First-principles data

Task: estimate the PET-OMat-S (machine-learned potential) result for Mo3 Nb2 Ta1 in I4/mmm (ordering with I4/mmm symmetry, 67% of pairs unlike).
Answer: volume 17 Å³ per atom

Q: What does revTPSS give for TaRhP in P-62m?
A: The volume is 14 Å³ per atom.

Task: estimate the r2SCAN meta-GGA result for Ni1 Pt1 Ti2 in P4/mmm.
Answer: volume 14 Å³ per atom

Task: estimate the r²SCAN+rVV10 result for Ag2 Cs1 S3 Se1 V1 in Ama2.
Answer: volume 27 Å³ per atom

Q: What does r2SCAN meta-GGA give for Mn5 Si1 in Cmmm?
A: The volume is 13 Å³ per atom.

Q: What does r2SCAN meta-GGA give for Ba1 Ca3 O12 in C2?
A: The volume is 13 Å³ per atom.

Q: What does mBEEF give for Cu1 Ge2 N1 Zr1 in P4/mmm?
A: The volume is 15 Å³ per atom.

Task: estimate the DFT (PBEsol) result for Cd3 Hg1 S4 in Pmn2₁.
Answer: volume 25 Å³ per atom

Q: What does DFT (PBEsol) give for Ge1 Si2 in P3m1 (under uniaxial strain of -1.2% in the [0001] direction)?
A: The volume is 21 Å³ per atom.

Q: What does r²SCAN+rVV10 give for Br8 Na1 Np1 Pb2 in P2/m?
A: The volume is 35 Å³ per atom.

Task: estimate the r2SCAN meta-GGA result for D03 Fe₃Ga in Fm-3m.
Answer: volume 12 Å³ per atom
As measured, Fe3Ga (Pm-3m) has a volume of 12.45 Å³/atom (diffraction).

Q: What does r2SCAN meta-GGA give for Mg5 Sr2 Zn3 in Cmc2₁?
A: The volume is 25 Å³ per atom.